AlB2-type TaB$_2$ (#191)
functional: DFT (PBEsol)
theoretical density: 12.42 g/cm3
energy relative to competing phases: 33 meV per atom
density of states at the Fermi level: 0.32 per eV per atom
experimental value: density = 12620 kg/m³ (hexagonal)

YbPdIn$_4$ (#63)
functional: r2SCAN meta-GGA
C44: 27.3 GPa
C55: 42.3 GPa
C66: 21.9 GPa

CdSbO$_2$Cl (#11), (110)-oriented surface, 13.2 Å film
functional: DFT-LDA
remark: doubtful: it includes the strain energy of another functional's geometry
specific surface energy: 0.57 J m-2

K7CuSi8 (Pa-3)
functional: r2SCAN meta-GGA
bulk elastic modulus: 21 GPa

CdMn$_3$Cl$_8$ (#166)
functional: r2SCAN+U+rVV10
splitting between the top valence band and the next same-spin band: 0.00 eV

Ba$_3$WN$_4$ (#31)
functional: r2SCAN meta-GGA
conduction-band density-of-states effective mass: 0.95 mₑ
300 K effective density of conduction-band states N$_C$: 2.3e+19 per cm³
energy difference between the first and second conduction bands: 0.20 eV
effective mass (holes): 1.5 mₑ
hole DOS effective mass: 1.5 mₑ
effective density of states for holes at T = 300 K: 4.6e+19 per cm³

Pb$_3$Sn$_2$SeTe$_4$ (#8)
functional: r2SCAN meta-GGA
direction-averaged hole mass m$_h$ (harmonic mean): 0.110 mₑ

Li$_2$Si$_2$O$_5$ (#37)
functional: r2SCAN meta-GGA
NN Si–O separation: 1.58 Å
NN Li–O separation: 1.93 Å

RbCa$_2$IO$_6$ (#58)
functional: r2SCAN shifted to the HSE06 gap
refractive index along the a axis at 589 nm: 1.79
index of refraction for b-polarized light (589 nm): 1.78
RI at 589 nm (along c): 1.77

BaGeTeO6 (P-31c), holes
functional: HSE06 + spin-orbit coupling
Seebeck coefficient (1e+18 cm⁻³ doping, 600 K): 831 uV/K
Seebeck coefficient (1e+19 cm⁻³ doping, 600 K): 633 uV/K
Seebeck coefficient (1e+20 cm⁻³ doping, 600 K): 435 uV/K
Seebeck coefficient (1e+21 cm⁻³ doping, 600 K): 237 uV/K

CoNi$_4$Ir$_2$ (#12)
functional: r2SCAN meta-GGA
Fermi-level DOS projected onto Co 3d orbitals (per eV per Co atom): 0.68
Fermi-level DOS projected onto Ni 3d orbitals (per eV per Ni atom): 0.86
Fermi-level DOS projected onto Ir 5d orbitals (per eV per Ir atom): 0.78

Mg$_5$PdIn$_2$Ga$_2$ (#127)
functional: r2SCAN meta-GGA
ε$_1$ at 633 nm: -28
Im(ε) at 633 nm: 19

VCoAl$_2$ (#123), (103)-oriented surface
functional: r2SCAN meta-GGA
specific surface energy: 2.19 J m-2

Li$_2$Cu$_2$TiS$_4$ (#121)
functional: r2SCAN meta-GGA
magnitude of e²qQ/h at the Cu site: 6.70 MHz
position of the highest-frequency peak in the copper NQR spectrum: 3.45 MHz
main component V$_{zz}$ of the EFG tensor at Ti: 1.36 ×10²¹ V/m²
EFG asymmetry parameter η at the Ti site: 0.00
magnitude of e²qQ/h at the Ti site: 8.13 MHz
position of the highest-frequency peak in the titanium NQR spectrum: 1.74 MHz

YAsSe (#139)
functional: r2SCAN meta-GGA
E$_F$-referenced center of mass of the occupied Se 4p partial DOS: -2.53 eV

B1 PbTe, I on the Te site ($\mathrm{I_{Te}}$)
functional: r2SCAN+rVV10 with HSE06 band edges
remark: further charges may be stable
charge-state transition level (+/0) referenced to the VBM: 1.15 eV
charge-state transition level (+/0) under the CBM: 0.00 eV

Cs8Br3Cl4F (C2/m)
functional: r2SCAN+rVV10
electron effective mass: 0.41 mₑ

SeF (#1)
functional: r2SCAN+rVV10
conduction-band effective mass at 9° from the a axis: 1.1 mₑ
electron effective mass m* along a direction tilted 9° from the reciprocal axis b*: 2.9 mₑ
electron effective mass at 12° from the normal to the ab plane: 8.1 mₑ

CsGd$_2$CuTeS$_3$ (#63)
functional: r2SCAN+rVV10
electron effective mass along the a axis: 0.28 mₑ
electron effective mass m$_e$* along the b direction: 0.87 mₑ
electron mass parallel to the c-axis: 1.8 mₑ

Li2RaGeS4 (I-42m)
functional: r2SCAN meta-GGA
formation energy: -1.42 eV atom⁻¹

geikielite (MgTiO$_3$) (#148), negative charge carriers (e⁻)
functional: r2SCAN + spin-orbit coupling
remark: The electrons are so heavy that they may hop rather than move in bands, which the calculation assumes
maximum S²σ/τ at 300 K: 28 ×10¹⁰ W/(m K² s)
maximum S²σ/τ at 600 K: 33 ×10¹⁰ W/(m K² s)
maximum S²σ/τ at 900 K: 32 ×10¹⁰ W/(m K² s)

InO (I4/mmm)
functional: r2SCAN meta-GGA
formation energy: -1.55 eV atom⁻¹

TlAlO2 (P63/mmc)
functional: DFT-LDA
mean atomic volume: 12.2 Å^3/atom
experimental value: TlAlO2 (R-3m): volume = 14.90 Å³/atom (diffraction)

Pt₂SSeTe₂ (#160)
functional: rVV10
mean atomic volume: 23.7 Å^3/atom

rock-salt ZrN (Fm-3m)
functional: r2SCAN meta-GGA
intrinsic resistivity at 300 K: 14.0 μΩ cm
experimental value: resistivity = 13.6 μΩ cm (NaCl type, 298 K)

MoNiGa (#74)
functional: r2SCAN meta-GGA
avg. Bader vol. (Mo): 15.3 Å³
avg. Bader vol. (Ni): 11.7 Å³
avg. Bader vol. (Ga): 11.8 Å³

Rb2FeGeF6 (Immm)
functional: r2SCAN+U
computed VBM–CBM gap: 3.31 eV

Cu$_4$ZnPb (#2)
functional: PET-OMat-S (machine-learned potential)
lowest zone-center optical phonon frequency (negative if imaginary): 65.68 1/cm

BiSb$_9$ (#8)
functional: r2SCAN+rVV10
(ρλ)_max (worst transport axis): 129 ×10⁻¹⁶ Ω m²

La$_4$SnGeN (#63), recoil-free γ-ray resonance absorption by tin-119
functional: r2SCAN meta-GGA
δ(Sn) relative to CaSnO$_3$ or SnO$_2$: 1.84 mm/s
quadrupole splitting (QS) at the Sn site: 0.48 mm/s
main component V$_{zz}$ of the EFG tensor at Sn: -5.49 ×10²¹ V/m²
EFG asymmetry parameter η at the Sn site: 0.54

Mn$_3$CrS$_6$ (#148), (11-26)-oriented surface, outermost layer 2 S, subsurface S
functional: r2SCAN meta-GGA
vertical relaxation of surface sulfur (negative towards the centre of the slab): -0.06 Å

Co4Ga (I4/m), (101) surface, ending in half a plane of Ga over Co
functional: r2SCAN meta-GGA
vertical relaxation of surface gallium (negative towards the centre of the slab): -0.08 Å